We ran r2SCAN+rVV10 on LiAg₂IrCl₈ (P2/m, monoclinic) and found that its energy above hull is 11 meV/atom, its cohesive energy is 3.07 eV/atom, its states at Fermi level is 0.56 per eV per atom, its unenhanced Sommerfeld coefficient is 15.7 mJ/(mol K²), its density is 4.39 g/cm³ and its formation energy with spin-orbit coupling is -0.905 eV/atom.

When Sc4RuPt3 (P4/mmm) is calculated with r2SCAN meta-GGA, the energy above hull is 16 meV/atom, the cohesive energy is 6.10 eV/atom, the states at Fermi level is 0.46 per eV per atom, the unenhanced Sommerfeld coefficient is 8.72 mJ/(mol K²), the density is 10.4 g/cm³ and the formation energy with spin-orbit coupling is -1.143 eV/atom.

We ran r2SCAN+rVV10 on Ca2LaSe3 (P-3m1) and found that its energy above hull is 35 meV/atom, its cohesive energy is 5.07 eV/atom, its states at Fermi level is 0.27 per eV per atom, its unenhanced Sommerfeld coefficient is 3.84 mJ/(mol K²) and its density is 4.76 g/cm³.

When KCoUTe₃ (Cmcm, orthorhombic) is calculated with r2SCAN+rVV10, the energy above hull is 38 meV/atom, the cohesive energy is 4.10 eV/atom, the states at Fermi level is 0.38 per eV per atom, the unenhanced Sommerfeld coefficient is 5.34 mJ/(mol K²), the density is 6.31 g/cm³ and the formation energy with spin-orbit coupling is -0.855 eV/atom.

We ran r2SCAN meta-GGA on Pd8In2Se (P4/mmm) and found that its vibrational entropy (50 K) is 51 J/(mol K), its vibrational entropy (100 K) is 161 J/(mol K), its vibrational entropy (200 K) is 321 J/(mol K), its vibrational entropy (298 K) is 426 J/(mol K), its vibrational entropy (600 K) is 614 J/(mol K) and its vibrational entropy (1000 K) is 752 J/(mol K).

When HfPd5 (C2/m) is calculated with r2SCAN meta-GGA, the energy above hull is 21 meV/atom, the cohesive energy is 5.10 eV/atom, the states at Fermi level is 0.35 per eV per atom, the unenhanced Sommerfeld coefficient is 4.98 mJ/(mol K²), the density is 12.64 g/cm³ and the formation energy with spin-orbit coupling is -0.618 eV/atom.

When MgPt₂Ga₂ (Pmmn, orthorhombic) is calculated with r2SCAN meta-GGA, the energy above hull is 24 meV/atom, the cohesive energy is 4.48 eV/atom, the states at Fermi level is 0.32 per eV per atom, the unenhanced Sommerfeld coefficient is 3.75 mJ/(mol K²), the density is 11 g/cm³ and the formation energy with spin-orbit coupling is -0.703 eV/atom.

When Ba₂AuO₄ (I4/mmm, tetragonal) is calculated with r2SCAN meta-GGA, the energy above hull is 60 meV/atom, the cohesive energy is 4.52 eV/atom, the states at Fermi level is 0.08 per eV per atom, the unenhanced Sommerfeld coefficient is 1.33 mJ/(mol K²), the density is 7.76 g/cm³ and the formation energy with spin-orbit coupling is -1.851 eV/atom.

We ran r2SCAN meta-GGA on Cr₂As₃ (C2/m, monoclinic) and found that its energy above hull is 96 meV/atom, its cohesive energy is 3.35 eV/atom, its states at Fermi level is 0.23 per eV per atom, its unenhanced Sommerfeld coefficient is 2.65 mJ/(mol K²) and its density is 6.33 g/cm³.

Experiment gives LuVO4 (zircon, I41/amd) a linear thermal expansion coefficient of 6.34 10⁻⁶/K (298 to 1273 K, average over axes, high-temperature XRD). When scheelite-type LuVO4 (I41/a) is calculated with DFT (PBEsol), the lowest optical phonon at the zone centre (negative if imaginary) is 112.0 cm⁻¹, the mean linear thermal expansion coefficient at 300 K is 6.277 10⁻⁶/K, the mean Grüneisen parameter at 300 K is 1.107, the heat capacity at constant pressure at 300 K is 112.38 J/(mol K) and the entropy at 298.15 K is 115.26 J/(mol K).

Measurements on Hf2Si (I4/mcm) find a density of 11.7 g/cm³ (C16, X-ray density) and a formation enthalpy of -188.3 kJ/mol. We ran r2SCAN meta-GGA on dihafnium silicide (Hf₂Si) (I4/mcm, tetragonal) and found that its energy above hull is 0.0 meV/atom, its cohesive energy is 6.59 eV/atom, its states at Fermi level is 0.38 per eV per atom, its unenhanced Sommerfeld coefficient is 2.70 mJ/(mol K²), its density is 11.51 g/cm³ and its formation energy with spin-orbit coupling is -0.791 eV/atom.

When SrPd3S4 (Pm-3n) is calculated with r2SCAN meta-GGA, the energy above hull is 44 meV/atom, the cohesive energy is 4.16 eV/atom, the states at Fermi level is 0.06 per eV per atom, the unenhanced Sommerfeld coefficient is 1.04 mJ/(mol K²) and the density is 5.79 g/cm³.

We ran r2SCAN meta-GGA on SrLa₂Mn₆Ge₆ (I4/mmm, tetragonal) and found that its energy above hull is 4 meV/atom, its cohesive energy is 4.09 eV/atom, its states at Fermi level is 0.44 per eV per atom, its unenhanced Sommerfeld coefficient is 15.5 mJ/(mol K²) and its density is 6.29 g/cm³.

We ran PBEsol+DMFT on a (101̄0)-oriented surface of ScTiNi (P6̄2m, hexagonal) (thickness t = 3.6 Å) and found that its electronic heat capacity coefficient γ is 21.351 mJ/(mol K²).

We ran r2SCAN meta-GGA on CaFe₂Si₂ (I4/mmm, tetragonal) and found that its energy above hull is 33 meV/atom, its cohesive energy is 4.50 eV/atom, its states at Fermi level is 0.37 per eV per atom, its unenhanced Sommerfeld coefficient is 4.30 mJ/(mol K²) and its density is 4.37 g/cm³.

When NbMo₁₄Al (Cmmm, orthorhombic) is calculated with r2SCAN meta-GGA, the energy above hull is 55 meV/atom, the cohesive energy is 5.59 eV/atom, the states at Fermi level is 0.63 per eV per atom, the unenhanced Sommerfeld coefficient is 23.5 mJ/(mol K²) and the density is 9.68 g/cm³.

We ran r2SCAN meta-GGA on HfMnRhIr (F-43m) and found that its energy above hull is 0.0 meV/atom, its cohesive energy is 6.37 eV/atom, its states at Fermi level is 0.26 per eV per atom, its unenhanced Sommerfeld coefficient is 2.40 mJ/(mol K²), its density is 13.91 g/cm³ and its formation energy with spin-orbit coupling is -0.830 eV/atom.

We ran DFT (PBEsol) on VAsP (C2/m) and found that its lowest optical phonon at the zone centre (negative if imaginary) is 148.2 cm⁻¹, its mean linear thermal expansion coefficient at 300 K is 7.793 10⁻⁶/K, its mean Grüneisen parameter at 300 K is 1.376, its heat capacity at constant pressure at 300 K is 66.06 J/(mol K) and its entropy at 298.15 K is 68.04 J/(mol K).

Measurements on MgWO4 (P2/c) find a linear thermal expansion coefficient of 8.26 10⁻⁶/K (along b, 303 to 873 K, high-temperature powder XRD) and a heat capacity of 26.14 cal/(mol K) (298 K). Measurements on MgWO4 (monoclinic, P2/c) find a standard entropy of 101 J/(mol K) (298 K). When MgWO4 (Cmcm) is calculated with r2SCAN meta-GGA, the lowest optical phonon at the zone centre (negative if imaginary) is 91.23 cm⁻¹, the mean linear thermal expansion coefficient at 300 K is 10.53 10⁻⁶/K, the mean Grüneisen parameter at 300 K is 0.851, the heat capacity at constant pressure at 300 K is 110.04 J/(mol K) and the entropy at 298.15 K is 114.18 J/(mol K).

When Sr₂Pd₃GaSb₄ (P4̄m2, tetragonal) is calculated with r2SCAN meta-GGA, the energy above hull is 64 meV/atom, the cohesive energy is 3.62 eV/atom, the states at Fermi level is 0.34 per eV per atom, the unenhanced Sommerfeld coefficient is 8.0 mJ/(mol K²), the density is 7.25 g/cm³ and the formation energy with spin-orbit coupling is -0.723 eV/atom.

When Ag2InSbSe4 (I-4m2) is calculated with r2SCAN meta-GGA, the energy above hull is 71 meV/atom, the cohesive energy is 2.92 eV/atom, the states at Fermi level is 0.24 per eV per atom, the unenhanced Sommerfeld coefficient is 4.48 mJ/(mol K²), the density is 6.90 g/cm³ and the formation energy with spin-orbit coupling is -0.314 eV/atom.

When Na₃TlF₇ (Cm, monoclinic) is calculated with r2SCAN meta-GGA, the energy above hull is 47 meV/atom, the cohesive energy is 3.38 eV/atom, the states at Fermi level is 0.07 per eV per atom, the unenhanced Sommerfeld coefficient is 1.8 mJ/(mol K²), the density is 4.53 g/cm³ and the formation energy with spin-orbit coupling is -2.324 eV/atom.

When 0D cesium antimony iodide (Cs3Sb2I9) is calculated with r2SCAN+rVV10, the isochoric heat capacity (50 K) is 262 J/(mol K), the isochoric heat capacity (100 K) is 319 J/(mol K), the isochoric heat capacity (200 K) is 340 J/(mol K), the isochoric heat capacity (298 K) is 346 J/(mol K), the isochoric heat capacity (600 K) is 349 J/(mol K) and the isochoric heat capacity (1000 K) is 349 J/(mol K).

Experimentally, Zn3(BO3)(PO4) (Cm) has a volume of 10.90 Å³/atom (diffraction) and a density of 4.442 g/cm³ (monoclinic, calculated from X-ray cell). We ran r2SCAN meta-GGA on Zn3(BO3)(PO4) (Cm) and found that its volume at 300 K is 11.06 Å³/atom, its density at 300 K is 4.38 g/cm³, its static bulk modulus is 103 GPa, its bulk modulus at 0 K is 100 GPa, its bulk modulus at 300 K is 98 GPa and its heat capacity at constant pressure at 300 K is 203 J/(mol K).

We ran r2SCAN+rVV10 on Hg2PaBr5 (I4/mmm) and found that its energy above hull is 94 meV/atom, its cohesive energy is 3.05 eV/atom, its states at Fermi level is 0.62 per eV per atom, its unenhanced Sommerfeld coefficient is 11.68 mJ/(mol K²), its density is 5.84 g/cm³ and its formation energy with spin-orbit coupling is -1.079 eV/atom.

We ran PBEsol+DMFT on ordered Hf₀.₈Zr₀.₂Ni (P4/mmm, tetragonal) and found that its electronic heat capacity coefficient γ is 4.680 mJ/(mol K²).

When Y₂Au₄ZnGa₃ (P4̄m2, tetragonal) is calculated with r2SCAN meta-GGA, the energy above hull is 15 meV/atom, the cohesive energy is 3.84 eV/atom, the states at Fermi level is 0.45 per eV per atom, the unenhanced Sommerfeld coefficient is 10.6 mJ/(mol K²), the density is 10.56 g/cm³ and the formation energy with spin-orbit coupling is -0.673 eV/atom.

In experiments on TaN (phase not stated), the linear thermal expansion coefficient is 3.6 10⁻⁶/K (300 to 973 K), the heat capacity is 9.7 cal/(mol K) (293 K) and the standard entropy is 41.8 J/(mol K) (single crystal, 298 K). When θ-TaN (P-6m2) is calculated with PET-OMAD-S (machine-learned potential), the mean linear thermal expansion coefficient at 300 K is 5.435 10⁻⁶/K, the mean Grüneisen parameter at 300 K is 1.705, the heat capacity at constant pressure at 300 K is 38.68 J/(mol K) and the entropy at 298.15 K is 37.26 J/(mol K).

When Eu₂Zn₂O₂SeS (P3m1, trigonal) is calculated with r2SCAN meta-GGA, the energy above hull is 27 meV/atom, the cohesive energy is 4.33 eV/atom, the states at Fermi level is 0.19 per eV per atom, the unenhanced Sommerfeld coefficient is 3.52 mJ/(mol K²) and the density is 6.20 g/cm³.

When Sc₃AuC (Pm3̄m, cubic) is calculated with r2SCAN meta-GGA, the energy above hull is 39 meV/atom, the cohesive energy is 5.35 eV/atom, the states at Fermi level is 0.55 per eV per atom, the unenhanced Sommerfeld coefficient is 6.50 mJ/(mol K²), the density is 6.39 g/cm³ and the formation energy with spin-orbit coupling is -0.743 eV/atom.

Experiment gives BeI2 (phase not stated) a standard entropy of 120 J/(mol K) (298 K). We ran r2SCAN+rVV10 on SiS2-type beryllium iodide (BeI2) and found that its vibrational entropy (50 K) is 28.8 J/(mol K), its vibrational entropy (100 K) is 57.3 J/(mol K), its vibrational entropy (200 K) is 94.8 J/(mol K), its vibrational entropy (298 K) is 120.3 J/(mol K), its vibrational entropy (600 K) is 169.5 J/(mol K) and its vibrational entropy (1000 K) is 207.0 J/(mol K).

When La2Ag2Al3 (C2/m) is calculated with r2SCAN meta-GGA, the energy above hull is 61 meV/atom, the cohesive energy is 3.87 eV/atom, the states at Fermi level is 0.56 per eV per atom, the unenhanced Sommerfeld coefficient is 9.17 mJ/(mol K²) and the density is 6.01 g/cm³.